Formula  Symmetry  Case  Theory  Remark  Result  experiment
VCoB₃  Cmcm  -  PBEsol+DMFT at 600 K with a fixed double counting, paramagnetic  -  DMFT spectral gap in the paramagnetic state 0.0 eV; mass renormalisation factor within DMFT 1.30; Sommerfeld constant per formula unit calculated within DMFT 5.3 mJ/(mol K²); largest instantaneous local magnetic moment along one axis from DMFT 1.76 Bohr magnetons; maximum persistent local moment μ_loc (one Cartesian component, paramagnetic DMFT) 0.10 Bohr magnetons  -
pseudocubic cadmium indium selenide  -  -  DFT (r2SCAN)  without LO-TO splitting  maximum zone-center phonon frequency (no LO-TO splitting) 212 1/cm  -
NaGaGe₂O₆ pyroxene  -  -  DFT (r2SCAN)  -  bulk modulus −V(∂P/∂V) 92.9 GPa  -
Y3IrO6  R-3  O vacancy, site 18f at 0.04 0.21 0.4  r²SCAN with HSE06 band edges  further charges may be stable  number of singly occupied orbitals in the +1 charge state 1; number of singly occupied orbitals in the 0 charge state 0.00  -
Nb₂W₃Mo₄  P3̄m1  -  SevenNet-0 (machine-learned potential)  -  lowest zone-centre optic mode frequency (negative when imaginary) 69.28 1/cm  -
monticellite (CaMgSiO4)  Pnma  -  r²SCAN0  -  modulus of elasticity in shear (isotropic) 62.1 GPa; Young's modulus (isotropic average) 158 GPa; aggregate Poisson's ratio 0.272; c11 164 GPa; c12 83.4 GPa; c13 63.7 GPa  shear modulus = 55.2 GPa (monticellite (olivine), single crystal, 298 K, isotropic average)
Cs₂Cu₂CdBr₆  C2/m  -  r²SCAN+rVV10  -  Cs-site V_zz 1.31 ×10²¹ V/m²; Cs quadrupolar asymmetry parameter η_Q 0.24; absolute value of eQV_zz/h at the cesium nucleus 0.109 MHz; highest NQR transition frequency for Cs 0.023 MHz; Cu-site V_zz 10.2 ×10²¹ V/m²; Cu quadrupolar asymmetry parameter η_Q 0.02  -
V₈O  P4₂/mnm  temperature: 300  Boltzmann equation in PET-MAD, on a structure that the potential relaxed and DFT didn't  without scattering by electrons; metallic, and in good metals electrons carry most of the heat; the lattice part leaves out scattering by electrons, so may be too high  average κ_L at 300 K (MLIP, BTE) 24.66 W/m-K; BTE-calculated κ_latt in the direction of easiest heat flow at 300 K (ML interatomic potential) 32.23 W/m-K; phonon thermal conductivity κ_ph in the direction where it is lowest, from the Boltzmann equation with an ML potential at 300 K 20.87 W/m-K; lattice thermal conductivity anisotropy ratio κ_max/κ_min at 300 K (BTE, machine-learned potential) 1.54; isotopically pure mean κ_L at 300 K (MLIP, BTE) 24.67 W/m-K; κ_ph(300 K) along a from Boltzmann transport with a machine-learned force field 20.87 W/m-K  -
Rb2BeH4  Pnma  -  hybrid DFT (HSE06)  -  computed min. direct gap 5.82 eV; computed band gap including spin-orbit coupling 5.78 eV  -
PtIn6Ge2O9  Fm-3m  Sb on Ge's site  r²SCAN with HSE06 band edges  -  zero-phonon line (ZPL) for hole capture at q = -1 1.64 eV; lattice reorganization energy λ (h⁺ capture, initial q = -1) 0.60 eV; average phonon energy for hole capture in charge state -1 55 meV; lower-bound Huang-Rhys factor for capture of a hole by the defect with charge -1 11.0; classical nonradiative hole-trapping barrier (defect charge -1 before capture) 0.44 eV; vertical emission energy for radiative hole capture by the -1 state 1.03 eV  -
Ag6IF12  R-3  -  hybrid DFT (HSE06)  -  computed band gap in one spin channel 3.48 eV  -
tungstic oxide  P2₁/c  electrons  r²SCAN + spin-orbit coupling  -  thermopower at 600 K for a doping level of 1e+18 cm⁻³ -649 μV/K; thermopower at 600 K for a doping level of 1e+19 cm⁻³ -451 μV/K; thermopower at 600 K for a doping level of 1e+20 cm⁻³ -255 μV/K; thermopower at 600 K for a doping level of 1e+21 cm⁻³ -85 μV/K  -
Co3(PO4)4  P21/c  -  r²SCAN+U  -  total magnetic moment per atom 0.00 μB/atom  -
Li2MgPdO4  P2/m  -  DFT (r2SCAN)  -  electron effective mass 1.40 m0  -
Fe₂Pt₈Cu  C2/m  -  DFT (r2SCAN)  -  DOS at the Fermi level (SOC included) 0.71 per eV per atom; E_coh (SOC) 5.13 eV per atom  -
Hf₄CuAg  P4/mmm  -  DFT (r2SCAN)  -  DOS at the Fermi level (SOC included) 0.47 per eV per atom  -
C7H14ClN10O6Sm  P-1  -  r²SCAN+rVV10  -  44 component of the elastic stiffness tensor in Voigt notation 17.9 GPa; 55 component of the elastic stiffness tensor in Voigt notation 15.2 GPa; 66 component of the elastic stiffness tensor in Voigt notation 14.1 GPa; 14 component of the elastic stiffness tensor in Voigt notation -1.9 GPa; 15 component of the elastic stiffness tensor in Voigt notation -2.0 GPa; 16 component of the elastic stiffness tensor in Voigt notation 0.4 GPa  -
CsNpTaO6  Imma  -  r²SCAN+U  -  Cs-site V_zz -0.80 ×10²¹ V/m²; Cs quadrupolar asymmetry parameter η_Q 0.49; absolute value of eQV_zz/h at the cesium nucleus 0.066 MHz; highest NQR transition frequency for Cs 0.014 MHz; Ta-site V_zz -20.9 ×10²¹ V/m²; Ta quadrupolar asymmetry parameter η_Q 0.07  -
GaAl₃N₄  R3m  -  DFT-PBEsol  -  lowest zone-centre optic mode frequency (negative when imaginary) 124.8 1/cm; average κ_L at 300 K 123.5 W/m-K; κ_L perpendicular to c at 300 K 156.6 W/m-K; mean phonon thermal conductivity κ_ph at 300 K, excluding phonon-isotope scattering 128.8 W/m-K  -
Au₂O(SeO₃)₂  Pba2  -  r²SCAN+rVV10  -  mean phonon frequency ⟨ω⟩ for Au atoms 148 1/cm; mean phonon frequency ⟨ω⟩ for Se atoms 248 1/cm; mean phonon frequency ⟨ω⟩ for O atoms 461 1/cm  -
Ba₃Sn₂S₇  P2₁/c  -  r²SCAN and r²SCAN+rVV10  -  high-frequency relative permittivity 4.88; ionic permittivity 7.40; refractive index n 2.21; birefringence 0.032; sub-gap reflectivity R 0.142; optical polarizability 46.5 Å³ per formula unit  -
I4̄2m Zr₃GeO₈(001) covered by Im3̄m Mo(100)  -  -  r²SCAN+rVV10  this method failed a lab check: work of separation  work of separation 2.37 J/m2  -
Pd12In3Sn  P4/mmm  -  DFT (r2SCAN)  -  computed band gap including spin-orbit coupling 0.00 eV  -
scheelite-type barium molybdate  I4₁/a  -  DFT-PBEsol  -  lowest zone-centre optic mode frequency (negative when imaginary) 74.82 1/cm; mean electronic dielectric constant ε_∞ 3.667; directionally averaged long-wavelength refractive index 1.915; optical birefringence (extraordinary minus ordinary) -0.005  -
Mg₃CdTe₄  P4̄m2  hydrogen interstitial  hybrid DFT (HSE06)  -  ε(+1/-1) − E_v 1.39 eV; E_c − ε(+1/-1) 1.38 eV  -
Y8GeP3Te3  R-3m  -  r²SCAN+rVV10  -  optical reflectivity R at 450 nm 30 %; optical reflectivity R at 550 nm 27 %; optical reflectivity R at 633 nm 28 %; optical reflectivity R at 650 nm 27 %  -
Pm-3m YZn(100) on I4/mmm MoSi2(001)  -  -  r²SCAN+rVV10  -  work of separation 3.61 J/m2; shortest interatomic distance across the interface 2.76 Å; contact potential difference Φ(YZn) − Φ(MoSi₂) -1.44 eV  -
LaBiCu₂O₂Se₂  P4mm  copper vacancy  r²SCAN with HSE06 band edges  -  ε(0/-1) − E_v 0.01 eV; E_c − ε(0/-1) 1.00 eV  -
akimotoite (magnesium metasilicate)  -  +0.75% uniaxial strain along [1-100]  DFT (r2SCAN)  -  lowest zone-centre optic mode frequency (negative when imaginary) 288.0 1/cm; mean electronic dielectric constant ε_∞ 3.001; directionally averaged long-wavelength refractive index 1.732  unstrained MgSiO3 (Pbca): electronic permittivity = 2.76 (along a, 60 K, polarised infrared reflectance); unstrained MgSiO3 (clinoenstatite): refractive index = 1.66 (at 589 nm, single value)
osmium diantimonide  Pnnm  -  DFT (r2SCAN)  -  K/μ 1.41; compressional wave velocity 4.95 km s⁻¹; transverse acoustic velocity 2.99 km s⁻¹; average sound velocity 3.30 km s⁻¹; θ_Debye 353 K; κ_L,min 0.78 W/m-K  -
crystalline TiWN₂/a-ZrO₂ interface  -  -  DFT (r2SCAN)  a learned potential made the glass  vacuum WF of the gate electrode with the dielectric removed 3.198 eV; work of adhesion W_ad for rigid separation 2.551 J/m2  -
C₂₀H₁₂FeN₈Pt  P1̄  -  r²SCAN + spin-orbit coupling  -  σ/τ in the direction of maximum conductivity at zero doping and T = 900 K 0.00058 ×10¹⁸ per Ω m s; σ_2/τ (undoped, 900 K) 0.00045 ×10¹⁸ per Ω m s; smallest eigenvalue of the σ/τ tensor at zero doping and 900 K 4.2e-05 ×10¹⁸ per Ω m s  -